formula; space group; system; theory; result; observed
cubic Al2NiCu; Fm-3m, #225; -; PET-OMAD-S (machine-learned potential); "minimum optical phonon frequency ω_min at the Γ point (imaginary modes negative) 129.4 cm^-1; mean linear expansion coefficient α at 300 K 16.99 10⁻⁶/K; mean Gruneisen parameter ⟨γ⟩ (300 K) 2.326; constant-pressure heat capacity at 300 K 93.84 J/(mol K); entropy at 298.15 K 116.28 J/(mol K)"; -
cubic AgCaSb; F-43m, #216; -; a learned potential, quasi-harmonic to first order, at constant pressure, on a structure that the potential relaxed and DFT didn't; molar heat capacity C_p at 300 K using a machine-learning force field 74.1 J/(mol K); -
KCuF3; P4/mbm; -; r²SCAN, harmonic, at constant volume; harmonic vibrational heat capacity at 298 K calculated with r2SCAN 111.5 J/(mol K); -
tetragonal NbTiC2; P4/mmm, #123; -; PBEsol; entropy at 298.15 K 58.40 J/(mol K); -
orthorhombic RuCeC2; Cmcm, #63; -; PBEsol, quasi-harmonic to first order, at constant pressure; PBEsol specific heat at constant pressure at 300 K 79.6 J/(mol K); -
orthorhombic Na3TbB2O6; P2_12_12_1, #19; -; r²SCAN, quasi-harmonic to first order, at constant pressure, with the electrons' part, if any; r2SCAN isobaric heat capacity at 300 K 214 J/(mol K); -
half-Heusler lithium zinc arsenide (LiZnAs); -; -; PBEsol; "minimum optical phonon frequency ω_min at the Γ point (imaginary modes negative) 183.2 cm^-1; mean linear expansion coefficient α at 300 K 16.47 10⁻⁶/K; mean Gruneisen parameter ⟨γ⟩ (300 K) 1.350; constant-pressure heat capacity at 300 K 69.27 J/(mol K); entropy at 298.15 K 89.10 J/(mol K)"; -
CuPt-ordered InSb0.5As0.5; R3m, #160; -; PBEsol, quasi-harmonic to first order, at constant pressure; PBEsol specific heat at constant pressure at 300 K 48.2 J/(mol K); -
ilmenite-type MnNiO3; R-3, #148; -; harmonic phonons (r²SCAN+U, with PBE+U's Born charges); "high-to-low edge ratio of the lowest vibrational band gap in r2SCAN with a Hubbard U correction (1 if no gap exists) 1.1; phonon zero-point energy E_ZP from r2SCAN with a Hubbard U correction 76.7 meV per atom; vibrational contribution to the entropy at T = 298 K from r2SCAN with a Hubbard U correction 73.0 J/(mol K); vibrational heat capacity C_v at 298 K from r2SCAN+U harmonic phonons 89.0 J/(mol K)"; -
monoclinic ordered Ba1.5Sr0.5NBr; Pm, #6; -; PET-OMAD-S (machine-learned potential); "mean linear expansion coefficient α at 300 K 18.53 10⁻⁶/K; mean Gruneisen parameter ⟨γ⟩ (300 K) 1.527; constant-pressure heat capacity at 300 K 98.12 J/(mol K); entropy at 298.15 K 167.96 J/(mol K)"; -
AlB2-type zirconium boride (ZrB2); P6/mmm, #191; -; PET-OMAD-S (machine-learned potential); "mean linear expansion coefficient α at 300 K 6.003 10⁻⁶/K; mean Gruneisen parameter ⟨γ⟩ (300 K) 1.447; constant-pressure heat capacity at 300 K 50.28 J/(mol K); entropy at 298.15 K 38.43 J/(mol K)"; linear thermal expansion coefficient = 6.8 10⁻⁶/K (AlB2 type), heat capacity = 11.53 cal/(mol K) (single crystal, 298.15 K), standard entropy = 35.9 J/(mol K) (298 K)
wurtzite InN; P63mc; at 1.5 GPa; PET-OMAD-S (machine-learned potential); entropy at 298.15 K 46.52 J/(mol K); InN (P63mc) at ambient pressure: standard entropy = 10.4 cal/(mol K) (298.15 K)
rock-salt lithium bromide (LiBr); -; -; PET-OMAD-S (machine-learned potential); "mean linear expansion coefficient α at 300 K 38.47 10⁻⁶/K; mean Gruneisen parameter ⟨γ⟩ (300 K) 1.738; constant-pressure heat capacity at 300 K 49.98 J/(mol K); entropy at 298.15 K 72.66 J/(mol K)"; linear thermal expansion coefficient = 48.9 10⁻⁶/K (295 K, compiled room-temperature measurements), Grüneisen parameter = 1.94 (NaCl structure, from thermal data), heat capacity = 48.94 J/(mol K) (298.15 K), standard entropy = 74.3 J/(mol K) (298 K)
Mg3ZrHg5; I4mm; -; PBEsol, quasi-harmonic to first order, at constant pressure, with the electrons' part, if any; PBEsol specific heat at constant pressure at 300 K 230.4 J/(mol K); -
Cr3Ir4O14; P42/mnm; -; a learned potential, quasi-harmonic to first order, at constant pressure, on a structure that the potential relaxed and DFT didn't; molar heat capacity C_p at 300 K using a machine-learning force field 368 J/(mol K); -
trigonal Ga3NP2; P3m1, #156; -; PBEsol; "minimum optical phonon frequency ω_min at the Γ point (imaginary modes negative) 69.97 cm^-1; mean linear expansion coefficient α at 300 K 6.762 10⁻⁶/K; CTE perpendicular to c at 300 K 9.181 10⁻⁶/K; c-axis coefficient of thermal expansion (CTE) at 300 K 1.922 10⁻⁶/K; mean Gruneisen parameter ⟨γ⟩ (300 K) 0.974; constant-pressure heat capacity at 300 K 127.56 J/(mol K)"; -